Computed values

Sb2Ti [I4/mcm] / DFT (PBEsol) / cell volume per atom 21 Å³ per atom; vs experiment: volume = 21.51 Å³/atom (293 K, diffraction)
BaFe2O4Sr [I-42m] / r2SCAN+U+rVV10 / cell volume per atom 15 Å³ per atom
C2NbW [P-6m2] / WC / cell volume per atom 11 Å³ per atom
CsCoF4 [P-62m] / r2SCAN+U / cell volume per atom 17 Å³ per atom; vs experiment: CsCoF4 (I-4c2): volume = 16.57 Å³/atom (diffraction)